First-principles data

PET-OMAD-S (machine-learned potential) run on B1 KI finished: direction-averaged CLTE at 300 K = 40.09 ppm/°C, thermodynamic Grüneisen parameter γth at 300 K = 1.494, CP(T = 300 K) = 52.00 J/(mol K), S(298.15 K) = 109.90 J/(mol K) [experiment: linear thermal expansion coefficient 40 10⁻⁶/K (NaCl structure, 283 K, dilatometer), Grüneisen parameter 1.47 (283 K), heat capacity 52.8 J/(mol K) (300 K), standard entropy 106.32 J/(mol K) (298.15 K)]
PBEsol run on antifluorite Mg2Ge (Fm-3m, cubic) finished: direction-averaged CLTE at 300 K = 15.35 ppm/°C, thermodynamic Grüneisen parameter γth at 300 K = 1.372, CP(T = 300 K) = 70.65 J/(mol K), S(298.15 K) = 89.04 J/(mol K) [experiment: linear thermal expansion coefficient 15 10⁻⁶/K (300 K), Grüneisen parameter 1.46 (polycrystal, 295 K, macroscopic value from thermal expansion and calorimetry), heat capacity 16.62 cal/(mol K) (298 K), standard entropy 20.67 cal/(mol K) (298 K)]
PBE run on bcc Mo, pressure: 7.5 GPa finished: direction-averaged CLTE at 300 K = 4.635 ppm/°C, thermodynamic Grüneisen parameter γth at 300 K = 1.595, CP(T = 300 K) = 23.75 J/(mol K), S(298.15 K) = 28.50 J/(mol K) [experiment: Mo (Im-3m) at ambient pressure: linear thermal expansion coefficient 4.9 10⁻⁶/K (fibre), standard entropy 28.7 J/(mol K) (298.15 K, evaluated compilation); Mo (bcc, Im-3m) at ambient pressure: Grüneisen parameter 1.63, heat capacity 24 J/(mol K) (298 K)]
PBEsol run on AlIn3Sb4 (P-43m) finished: direction-averaged CLTE at 300 K = 4.875 ppm/°C, thermodynamic Grüneisen parameter γth at 300 K = 0.558, CP(T = 300 K) = 191.28 J/(mol K), S(298.15 K) = 332.64 J/(mol K)
PET-OMAD-S (machine-learned potential) run on CuAu-ordered Ga2SbAs (P-4m2) finished: direction-averaged CLTE at 300 K = 7.321 ppm/°C, thermodynamic Grüneisen parameter γth at 300 K = 0.777, CP(T = 300 K) = 94.88 J/(mol K), S(298.15 K) = 144.16 J/(mol K)
PBEsol run on AuPt (P4/mmm, tetragonal) finished: direction-averaged CLTE at 300 K = 10.61 ppm/°C, thermodynamic Grüneisen parameter γth at 300 K = 2.793, CP(T = 300 K) = 51.14 J/(mol K), S(298.15 K) = 87.36 J/(mol K)
LDA run on tetragonal TiH2 finished: direction-averaged CLTE at 300 K = 5.202 ppm/°C, thermodynamic Grüneisen parameter γth at 300 K = 1.106, CP(T = 300 K) = 27.363 J/(mol K), S(298.15 K) = 26.235 J/(mol K) [experiment: heat capacity 30.3 J/(mol K) (298.15 K), standard entropy 29.7 J/(mol K) (298.15 K); TiH2 (Fm-3m): linear thermal expansion coefficient 12.53 10⁻⁶/K (powder, 303 to 673 K, in-situ EXAFS)]
PBEsol run on Ga4Sb3As (P-43m) finished: direction-averaged CLTE at 300 K = 6.268 ppm/°C, thermodynamic Grüneisen parameter γth at 300 K = 0.711, CP(T = 300 K) = 190.48 J/(mol K), S(298.15 K) = 301.84 J/(mol K)
LDA run on K2S (Fm-3m) finished: direction-averaged CLTE at 300 K = 22.90 ppm/°C, thermodynamic Grüneisen parameter γth at 300 K = 1.264, CP(T = 300 K) = 73.92 J/(mol K), S(298.15 K) = 114.09 J/(mol K) [experiment: heat capacity 74.7 J/(mol K) (298 K)]
PBEsol run on B3 AlP finished: direction-averaged CLTE at 300 K = 2.874 ppm/°C, thermodynamic Grüneisen parameter γth at 300 K = 0.448, CP(T = 300 K) = 41.32 J/(mol K), S(298.15 K) = 42.46 J/(mol K) [experiment: linear thermal expansion coefficient 4.5 10⁻⁶/K (300 K), heat capacity 10 cal/(mol K) (298 K), standard entropy 47.3 J/(mol K) (zincblende, 298.15 K)]
PBEsol run on La4PSe3 (Pm-3m) finished: direction-averaged CLTE at 300 K = 10.04 ppm/°C, thermodynamic Grüneisen parameter γth at 300 K = 1.606, CP(T = 300 K) = 197.20 J/(mol K), S(298.15 K) = 302.32 J/(mol K)
PBEsol run on B2 AlRh (Pm-3m, cubic) finished: direction-averaged CLTE at 300 K = 8.591 ppm/°C, thermodynamic Grüneisen parameter γth at 300 K = 1.943, CP(T = 300 K) = 45.42 J/(mol K), S(298.15 K) = 50.10 J/(mol K)
PBEsol run on ordered Ba0.25Sr0.75Te (Pm-3m, cubic) finished: direction-averaged CLTE at 300 K = 15.25 ppm/°C, thermodynamic Grüneisen parameter γth at 300 K = 1.467, CP(T = 300 K) = 50.02 J/(mol K), S(298.15 K) = 94.44 J/(mol K)
PBEsol run on TaTi3C4 (Pm-3m) finished: direction-averaged CLTE at 300 K = 5.474 ppm/°C, thermodynamic Grüneisen parameter γth at 300 K = 1.657, CP(T = 300 K) = 141.84 J/(mol K), S(298.15 K) = 114.24 J/(mol K)
PBEsol run on alpha-Ti finished: direction-averaged CLTE at 300 K = 7.433 ppm/°C, thermodynamic Grüneisen parameter γth at 300 K = 1.101, CP(T = 300 K) = 24.32 J/(mol K), S(298.15 K) = 31.75 J/(mol K) [experiment: linear thermal expansion coefficient 8.6 10⁻⁶/K (mean value), Grüneisen parameter 1.2, heat capacity 24.8 J/(mol K) (298 K, commercially pure, grade 2), standard entropy 30.63 J/(mol K) (α, 298 K)]
PET-OMAD-S (machine-learned potential) run on ordered Zn0.5Hg0.5S (P-4m2, tetragonal) finished: direction-averaged CLTE at 300 K = 5.774 ppm/°C, thermodynamic Grüneisen parameter γth at 300 K = 0.672, CP(T = 300 K) = 46.24 J/(mol K), S(298.15 K) = 72.56 J/(mol K)
PBEsol run on antiperovskite InTi3N (remark: doubtful: differences from other cells or methods may come from unequal k-meshes, smearings or other settings) finished: direction-averaged CLTE at 300 K = 7.858 ppm/°C, thermodynamic Grüneisen parameter γth at 300 K = 1.597, CP(T = 300 K) = 107.40 J/(mol K), S(298.15 K) = 126.25 J/(mol K)
PBEsol run on zinc-blende BP (F-43m, cubic) finished: direction-averaged CLTE at 300 K = 2.841 ppm/°C, thermodynamic Grüneisen parameter γth at 300 K = 0.685, CP(T = 300 K) = 29.36 J/(mol K), S(298.15 K) = 19.956 J/(mol K) [experiment: linear thermal expansion coefficient 3.65 10⁻⁶/K (zincblende), heat capacity 29.6 J/(mol K) (300 K), standard entropy 26.8 J/(mol K) (zincblende, 298.15 K)]
PET-OMAD-S (machine-learned potential) run on CsCl-type InRh finished: direction-averaged CLTE at 300 K = 12.29 ppm/°C, thermodynamic Grüneisen parameter γth at 300 K = 2.361, CP(T = 300 K) = 49.24 J/(mol K), S(298.15 K) = 73.96 J/(mol K)
PBEsol run on PtAg (P4/mmm, tetragonal) finished: direction-averaged CLTE at 300 K = 11.76 ppm/°C, thermodynamic Grüneisen parameter γth at 300 K = 2.568, CP(T = 300 K) = 50.62 J/(mol K), S(298.15 K) = 81.74 J/(mol K)
PBEsol run on rock-salt RbCl (Fm-3m) finished: direction-averaged CLTE at 300 K = 37.79 ppm/°C, thermodynamic Grüneisen parameter γth at 300 K = 1.615, CP(T = 300 K) = 51.70 J/(mol K), S(298.15 K) = 95.30 J/(mol K) [experiment: linear thermal expansion coefficient 38.13 10⁻⁶/K (powder, 293 to 463 K, X-ray diffraction), Grüneisen parameter 1.439 (rock salt, 298 K), heat capacity 52.41 J/(mol K) (298 K), standard entropy 95.9 J/(mol K) (B1, 298.15 K)]
PBEsol run on galena (PbS) (Fm-3m, cubic) finished: direction-averaged CLTE at 300 K = 18.43 ppm/°C, thermodynamic Grüneisen parameter γth at 300 K = 2.137, CP(T = 300 K) = 50.00 J/(mol K), S(298.15 K) = 88.46 J/(mol K) [experiment: linear thermal expansion coefficient 20.4 10⁻⁶/K (298 K), Grüneisen parameter 2 (NaCl type), heat capacity 49 J/(mol K) (298 K), standard entropy 91.3 J/(mol K) (cubic, 298 K)]
PET-OMAD-S (machine-learned potential) run on face-centered cubic Au, pressure: 6 GPa finished: direction-averaged CLTE at 300 K = 13.25 ppm/°C, thermodynamic Grüneisen parameter γth at 300 K = 3.161, CP(T = 300 K) = 25.35 J/(mol K), S(298.15 K) = 45.90 J/(mol K) [experiment: Au (Fm-3m) at ambient pressure: linear thermal expansion coefficient 14 10⁻⁶/K (bonding wire), heat capacity 25.4 J/(mol K) (293 K); Au (fcc, Fm-3m) at ambient pressure: Grüneisen parameter 3.03 (298 K, from expansion, compressibility and heat capacity), standard entropy 47.4 J/(mol K) (298 K)]
LDA run on rock-salt ZnO, pressure: 12 GPa finished: direction-averaged CLTE at 300 K = 8.670 ppm/°C, thermodynamic Grüneisen parameter γth at 300 K = 1.779, CP(T = 300 K) = 41.82 J/(mol K), S(298.15 K) = 42.32 J/(mol K) [experiment: ZnO (Fm-3m): linear thermal expansion coefficient 15.9 10⁻⁶/K (nanostructure, 298 K, X-ray powder diffraction); ZnO (P63mc) at ambient pressure: Grüneisen parameter 0.81, standard entropy 10.4 cal/(mol K) (298 K, heat capacity integration); ZnO (zincite, P63mc) at ambient pressure: heat capacity 40.25 J/(mol K) (298 K)]
LDA run on rock-salt SrTe finished: direction-averaged CLTE at 300 K = 14.24 ppm/°C, thermodynamic Grüneisen parameter γth at 300 K = 1.443, CP(T = 300 K) = 49.76 J/(mol K), S(298.15 K) = 89.68 J/(mol K)
PBEsol run on RbO3Cl (R3m, rhombohedral) (remark: doubtful) finished: direction-averaged CLTE at 300 K = 62.47 ppm/°C, thermodynamic Grüneisen parameter γth at 300 K = 1.325, CP(T = 300 K) = 101.95 J/(mol K), S(298.15 K) = 152.50 J/(mol K) [experiment: heat capacity 103 J/(mol K) (298 K), standard entropy 152 J/(mol K) (298 K)]
PET-OMAD-S (machine-learned potential) run on ordered ZnSe0.5S0.5 (P-4m2, tetragonal) finished: direction-averaged CLTE at 300 K = 7.022 ppm/°C, thermodynamic Grüneisen parameter γth at 300 K = 0.788, CP(T = 300 K) = 46.50 J/(mol K), S(298.15 K) = 65.86 J/(mol K)
LDA run on rock-salt PbTe (Fm-3m, cubic), pressure: 3 GPa finished: direction-averaged CLTE at 300 K = 11.49 ppm/°C, thermodynamic Grüneisen parameter γth at 300 K = 1.624, CP(T = 300 K) = 50.00 J/(mol K), S(298.15 K) = 101.60 J/(mol K) [experiment: PbTe (Fm-3m) at ambient pressure: Grüneisen parameter 2 (approximate value), heat capacity 50.5 J/(mol K) (298 K); PbTe (altaite, Fm-3m) at ambient pressure: standard entropy 110 J/(mol K) (298.15 K); PbTe (rock-salt, Fm-3m) at ambient pressure: linear thermal expansion coefficient 20 10⁻⁶/K (300 K)]
PET-OMAD-S (machine-learned potential) run on ordered Zn0.25Cd0.75Se (P-43m, cubic) finished: direction-averaged CLTE at 300 K = 3.933 ppm/°C, thermodynamic Grüneisen parameter γth at 300 K = 0.426, CP(T = 300 K) = 48.04 J/(mol K), S(298.15 K) = 82.64 J/(mol K)
PET-OMAD-S (machine-learned potential) run on zinc-blende GaSb, pressure: 3 GPa finished: direction-averaged CLTE at 300 K = 3.146 ppm/°C, thermodynamic Grüneisen parameter γth at 300 K = 0.404, CP(T = 300 K) = 47.40 J/(mol K), S(298.15 K) = 77.40 J/(mol K) [experiment: GaSb (F-43m) at ambient pressure: Grüneisen parameter 0.75 (high-temperature value, thermal expansion), standard entropy 77.36 J/(mol K) (298 K); GaSb (cubic, F-43m) at ambient pressure: linear thermal expansion coefficient 6.1 10⁻⁶/K (single crystal, 300 K), heat capacity 47.8 J/(mol K) (300 K)]
PBEsol run on rock-salt LaSe (Fm-3m) finished: direction-averaged CLTE at 300 K = 10.31 ppm/°C, thermodynamic Grüneisen parameter γth at 300 K = 1.619, CP(T = 300 K) = 49.78 J/(mol K), S(298.15 K) = 80.18 J/(mol K) [experiment: heat capacity 11.757 cal/(mol K) (298 K), standard entropy 19.4 cal/(mol K) (298 K)]
PET-OMAD-S (machine-learned potential) run on rock-salt PbSe (Fm-3m) finished: direction-averaged CLTE at 300 K = 22.04 ppm/°C, thermodynamic Grüneisen parameter γth at 300 K = 2.196, CP(T = 300 K) = 51.36 J/(mol K), S(298.15 K) = 105.38 J/(mol K) [experiment: linear thermal expansion coefficient 20 10⁻⁶/K (293 K), Grüneisen parameter 1.65 (NaCl type), heat capacity 50.2 J/(mol K) (298.15 K, evaluated compilation), standard entropy 102.5 J/(mol K) (298.15 K, evaluated compilation)]